Computed values

## CsGaSe3 [P21/c]
r2SCAN results
calculated least direct gap: 2.16 eV
expt.: optical gap 2.17 eV (at an unstated temperature, by diffuse reflectance, on a powder)

## K₅AuAs₂ [#194]
HSE06 results
calculated least direct gap: 1.10 eV